Simulation summary

| Crystal | Space group | Case | Theory | Remark | Result | observed |
|---|---|---|---|---|---|---|
| Rb2GeClBr3 | Immm | - | DFT (PBEsol) | - | hole conductivity effective mass (directional harmonic mean) 0.148 m_0; modulus of rigidity (Hill average) 8.44 GPa; polycrystalline Young's modulus (Hill) 22.08 GPa; Poisson's ratio (Voigt–Reuss–Hill average) 0.308; v_L (polycrystal) 2.899 km/s | - |
| rhombohedral Ni3Mg2Si | #166 | - | SG4 | - | density of states within about 0.2 eV of the Fermi energy 0.388 states/eV per atom | - |
| orthorhombic Ga2Fe2Bi2O9 | #55 | - | r2SCAN+U | - | volume per atom 13.4 Å³ per atom | volume 13.39 Å³/atom (diffraction) |
| amorphous Si50B45P5 oxide | - | - | r2SCAN+rVV10 | a learned potential made the glass | gravimetric density 2.025 g/cc; Young's modulus 38.7 GPa; average cation coordination number 3.56; bond length averaged over all bonds 1.520 Å; formation energy per atom (E_form) -2.74 eV/atom | - |
| cubic Ti2Ta | #227 | - | PET-OMat-S (machine-learned potential) | - | volume per atom 17.4 Å³ per atom | - |
| orthorhombic Ga3IrHf3 | #63 | - | r2SCAN meta-GGA | - | volume per atom 17.6 Å³ per atom | - |
| Ga2Al4P5As | Cm | +3% biaxial strain in the (001) plane | DFT-LDA | - | hole conductivity effective mass (directional harmonic mean) 0.265 m_0 | - |
| cubic Bi3Ba(111) slab | #221 | 11.7 Å thick layer | rev-vdW-DF2 | doubtful: it includes the strain energy of another functional's geometry | surface energy γ 0.50 J/m^2 | - |
| monoclinic Zn2ScSi2 | #12 | - | r2SCAN meta-GGA | - | V_zz at the Sc nucleus 3.63 ×10²¹ V/m²; scandium electric field gradient (EFG) asymmetry parameter 0.31; magnitude of e²qQ/h at the Sc site 19.3 MHz; position of the highest-frequency peak in the scandium NQR spectrum 4.10 MHz; V_zz at the Zn nucleus 5.62 ×10²¹ V/m²; zinc electric field gradient (EFG) asymmetry parameter 0.39 | - |
| tetragonal AuPd2Mo | #123 | - | PBEsol with spin–orbit coupling | - | a-axis plasma energy 6.7 eV; c-axis plasma frequency 5.1 eV | - |
| tetragonal GaBiSr2O6 | #87 | CB electrons | r2SCAN with spin–orbit coupling | The undoped crystal's own electrons and holes change the coefficient by 10 μV/K or more up to 10¹⁸ per cm³ at 900 K, and the second set's often at heavier doping and lower temperature too. Those values hang on the gap, and on giving electrons and holes the same relaxation time. r2SCAN usually makes a gap too narrow. HSE06 gives these bands a gap of 1.80 eV | maximum power factor divided by relaxation time at 300 K 2.4 ×10¹⁰ W/(m K² s); maximum power factor divided by relaxation time at 600 K 6.6 ×10¹⁰ W/(m K² s); maximum power factor divided by relaxation time at 900 K 12 ×10¹⁰ W/(m K² s) | - |
| C4H13NO6P2Zn | P-1 | - | r2SCAN+rVV10 | - | n(C 2p) per atom summed over filled states 3.2; normalized first moment of the occupied C 2p projected density of states about the VBM -3.80 eV; n(P 3p) per atom summed over filled states 1.3; normalized first moment of the occupied P 3p projected density of states about the VBM -5.01 eV; n(O 2p) per atom summed over filled states 5.1; normalized first moment of the occupied O 2p projected density of states about the VBM -2.74 eV | - |
| trigonal CuCoZr2Ge2 | #156 | - | HSE06 hybrid DFT | - | computed E_gap 0.00 eV | - |
| orthorhombic CuGeO3 | Pmma | +1% biaxial strain in the (001) plane, other dimensions held | rVV10 | not the ground state | maximum local spin moment 0.645 Bohr magnetons; total energy per atom referenced to zero strain 1.531 meV atom⁻¹; mean in-plane stress σ_∥ (positive = tensile) 1.947 GPa | - |
| NaCl-type BaO | - | sulfur-on-oxygen substitution (S(O)) | r2SCAN with HSE06 band edges | - | E(2+/0) - E_VBM 0.40 eV; E_CBM - E(2+/0) 2.93 eV | - |
| cubic BeHg3Te4 | #215 | - | Boltzmann equation in r2SCAN+rVV10 | - | ratio of κ_L in the most conductive direction to that in the least conductive at 300 K (Boltzmann transport, r²SCAN) 1.00; lattice contribution to the thermal conductivity along the least conducting axis at 300 K, calculated by solving the BTE with the r²SCAN functional 0.77 W m-1 K-1; r2SCAN+vdW average phonon linewidth-to-frequency ratio at 300 K 6.8 %; lattice thermal conductivity (κ_xx + κ_yy + κ_zz)/3 at 300 K (r2SCAN, BTE) 0.77 W m-1 K-1 | - |
| trigonal Mn2CaP2 | #164 | - | r2SCAN meta-GGA | without LO-TO splitting | top zone-centre optical mode 303 cm^-1 | - |
| AlF3 | Pm-3m | - | r2SCAN meta-GGA | - | n(Al 3p) per atom summed over filled states 0.5; normalized first moment of the occupied Al 3p projected density of states about the VBM -3.73 eV; n(F 2p) per atom summed over filled states 5.7; normalized first moment of the occupied F 2p projected density of states about the VBM -2.11 eV | - |
| Zr2CS MAX phase | P63/mmc | +1.5% biaxial strain in the (10-10) plane | r2SCAN meta-GGA | - | intrinsic resistivity at 300 K 17.6 μΩ·cm | unstrained Zr2CS (211 MAX phase, hexagonal, P63/mmc): resistivity 176 μΩ cm (ceramic, 99.2% dense, 293.15 K, four-probe) |
| rhombohedral CoCaF6 | #148 | - | HSE06 hybrid DFT | - | high-frequency dielectric constant ε_∞ 2.48; n 1.58; birefringence 0.012; reflectance in the transparent region below the gap 0.050; electronic part of the polarisability (α_el) 8.28 Å³ per formula unit | - |
| Rb3LaPu2S6 | C2/m | - | r2SCAN+rVV10 | - | formation energy relative to the convex hull 1 meV atom⁻¹; cohesive energy 4.75 eV/atom; volumetric mass density 5.12 g/cc; formation enthalpy with spin-orbit coupling -2.019 eV/atom | - |
| monoclinic Ni6PtMn2 | #12 | - | DFT (PBEsol) | - | volume per atom 11.3 Å³ per atom | - |
| rhombohedral RhAcH6 | #166 | - | r2SCAN+D3(BJ)-ATM+SOC | - | volume per atom 10.0 Å³ per atom | - |
| monoclinic GaCs3Ge2O7 | #15 | - | r2SCAN meta-GGA | - | electron band mass 0.44 m_0 | - |
| triclinic InAlFe3Si3 | #2 | biaxially strained by +2% in the (001) plane | evGW0@r2SCAN | doubtful | computed E_gap 0.78 eV | - |
| tetragonal Zr3ScSb2 | #107 | T = 600 K | r2SCAN meta-GGA | metallic, and in good metals electrons carry most of the heat; the lattice part leaves out scattering by electrons, so may be too high | lattice thermal conductivity κ_L 5.1 W m-1 K-1; lattice contribution to thermal conductivity in the isotopically pure limit 5.1 W m-1 K-1; lattice thermal conductivity of a polycrystal with 100 nm grains 4.0 W m-1 K-1; lattice component of thermal diffusivity 2.8 mm²/s; isochoric volumetric heat capacity 1.79 MJ/(m³ K); mode-heat-capacity-weighted average anharmonic linewidth as a percentage of frequency 1.5 | - |
| NaBiTa2O6 | Fm-3m | - | HSEsol | - | computed E_gap 0.00 eV | - |
| RbKPtS2 | Imm2 | - | r2SCAN+rVV10 shifted to the HSE06 gap | - | long-wavelength refractive index 2.26; high-frequency dielectric constant ε_∞ 5.09; index of refraction at 589 nm 2.39; Δn (long-wavelength limit) 0.567; birefringence at 589 nm 0.706; photon energy at which the direct absorption coefficient reaches 1 μm⁻¹ 3.13 eV | - |
| trigonal Al2SrSi2 | #164 | - | r2SCAN meta-GGA | - | formation energy per atom -0.36 eV/atom | - |
| 1L-antimonene supported on Zn(0001) | - | - | r2SCAN+rVV10 with HSE06 band edges | this method failed a lab check: a barrier's change between two contacts, against spectra | n-type barrier height 0.788 eV; p-type barrier height 0.681 eV | - |
| alluaudite-type Na2MnFe2P3O12 | - | - | HSE06 hybrid DFT | - | computed smallest valence-to-conduction band separation at the same k-point 1.10 eV | - |
| wurtzite BeSe | - | bromine-on-selenium substitution (Br(Se)) | HSE06 hybrid DFT | - | E(+/-) - E_VBM 3.03 eV; E_CBM - E(+/-) 1.09 eV | - |